Computed values

NiCaO₂ [P4/mmm]
functional: PBEsol+SOC
largest local spin magnetic moment μ_spin: 1.322 μ_B
magnitude of the largest atomic orbital magnetic moment: 0.166 μ_B

CrAgBaTe₃ (010) [P2₁/m], slab thickness = 8.5 Å
functional: vdW-DF2
largest local spin magnetic moment μ_spin: 2.971 μ_B

copper(II) chloride (CuCl₂), two-dimensional structure, uniaxially strained in-plane by +2.4%, normal to a shortest lattice vector, remaining dimensions unchanged
functional: HSE03
largest local spin magnetic moment μ_spin: 0.617 μ_B

FeRbF₆ [R-3m], at the lattice parameters of RbRuF₆
functional: LAK
largest local spin magnetic moment μ_spin: 2.637 μ_B

MnTl₂Cl₂Br₄ [I4/mmm]
functional: r²SCAN
largest local spin magnetic moment μ_spin: 3.092 μ_B

CrTl₂FCl₃ [Immm]
functional: HSE06
largest local spin magnetic moment μ_spin: 3.300 μ_B

TiMn2O6 [P-31m]
functional: mTASK
remark: not the ground state
largest local spin magnetic moment μ_spin: 3.100 μ_B

GdMnGe2O7 [Cmme]
functional: PBEsol
largest local spin magnetic moment μ_spin: 6.886 μ_B

Cr₂Ag₂SiS₆ (010) [C2/m], slab thickness = 5.1 Å
functional: r²SCAN
remark: not the ground state
largest local spin magnetic moment μ_spin: 3.060 μ_B

SnMn₂ZnO₆ [R3], ferromagnetic (0001) sheets with alternating magnetization
functional: PBEsol+U
largest local spin magnetic moment μ_spin: 4.578 μ_B

CuFeAg₂P₂O₈ [P-4], uniaxial [001] strain of -1.5%
functional: r²SCAN
largest local spin magnetic moment μ_spin: 3.625 μ_B
E_strained − E_unstrained: 0.153 meV/atom
σ (uniaxial, tension positive): -0.244 GPa

Al₈Fe₄U [C2/m], neutral H interstitial, 26-site supercell
functional: LDA
remark: doubtful: the result may have an error that comes from the set-up or the analysis
largest local spin magnetic moment μ_spin: 1.234 μ_B

Ga₅RuU [P4/mmm]
functional: TM
largest local spin magnetic moment μ_spin: 2.027 μ_B

CoY₆O₁₂ [R-3]
functional: r²SCAN
largest local spin magnetic moment μ_spin: 1.795 μ_B

ilmenite-type NiMnO₃, -3% (0001) biaxial strain
functional: vdW-DF-cx
largest local spin magnetic moment μ_spin: 2.325 μ_B
measured: unstrained NiMnO3 (R-3): ordered moment = 2.2 μB (for Mn, neutron diffraction)

CrAgRb₂I₆ [P-3m1], FM state
functional: PBEsol
largest local spin magnetic moment μ_spin: 2.989 μ_B

BiInVF₆ [P3]
functional: optB88-vdW+U
largest local spin magnetic moment μ_spin: 2.753 μ_B

Mn2FeC6N6 [P-31m]
functional: SCAN+rVV10
largest local spin magnetic moment μ_spin: 4.429 μ_B

CrMn₂Te₆ [C2/m]
functional: HSE06
largest local spin magnetic moment μ_spin: 3.948 μ_B

SrV2MoO8 [C2/m], -2.25% biaxial strain in the (010) plane
functional: PBEsol
largest local spin magnetic moment μ_spin: 0.905 μ_B
E_strained − E_unstrained: 5.079 meV/atom
mean in-plane normal stress in the tension-positive convention: -2.301 GPa

huanzalaite (magnesium tungstate), Mg-site Mn, 1 out of 4
functional: HSE06
remark: doubtful: differences from other cells or methods may come from unequal k-meshes, smearings or other settings
largest local spin magnetic moment μ_spin: 4.357 μ_B

GaV₃O₈ [Cm], uniaxial [010] strain of -3.6%, laterally clamped
functional: r²SCAN
largest local spin magnetic moment μ_spin: 0.732 μ_B
E_strained − E_unstrained: 16.38 meV/atom
σ (uniaxial, tension positive): -13.64 GPa

VK₂Br₆ (001) [C2/m], slab thickness = 17.8 Å
functional: r²SCAN
largest local spin magnetic moment μ_spin: 1.086 μ_B

lithium manganese(III) oxide (LiMnO₂) [Fddd]
functional: TM
largest local spin magnetic moment μ_spin: 3.503 μ_B
measured: LiMnO2 (Pmmn): ordered moment = 3.69 μB (for Mn, 11 K, neutron powder diffraction)

SnMnAgCuSe₄ [I-4], at the lattice parameters of CuAgHgSnSe₄
functional: HSE06
largest local spin magnetic moment μ_spin: 4.576 μ_B

RuLaBa₂O₆ [P-1]
functional: LDA
remark: not the ground state; doubtful: the moment doesn't fit the electron count, so bands are partly filled on this k-mesh
largest local spin magnetic moment μ_spin: 1.855 μ_B
measured: ordered moment = 1.96 μB (powder, for Ru, neutron diffraction)

Mn3S2Te [P63mc], on the lattice of Mg3S2Te
functional: r²SCAN
largest local spin magnetic moment μ_spin: 4.512 μ_B

MnNiCa₃O₆ [R-3c], -2.4% (11-20) biaxial strain
functional: PBEsol+U
remark: not the ground state
largest local spin magnetic moment μ_spin: 3.005 μ_B
measured: unstrained MnNiCa3O6 (R-3c): ordered moment = 2.2 μB (for Mn, neutron powder diffraction)

VPtHfS₆ [P312], at the lattice parameters of HfZrVS₆
functional: sX-LDA
largest local spin magnetic moment μ_spin: 1.981 μ_B

FeRb₂F₅ [P4/mmm]
functional: TASK
largest local spin magnetic moment μ_spin: 4.340 μ_B
measured: FeRb2F5 (Pnma): ordered moment = 3.5 μB (for Fe, 0 K, neutron diffraction)

MnPt3O6 [Cmmm]
functional: HISS
remark: not the ground state
largest local spin magnetic moment μ_spin: 4.522 μ_B

Ba2AlTaO6 [Fm-3m], W substituting for Ta, 1 in 4
functional: r²SCAN
remark: doubtful: differences from other cells or methods may come from unequal k-meshes, smearings or other settings
largest local spin magnetic moment μ_spin: 0.527 μ_B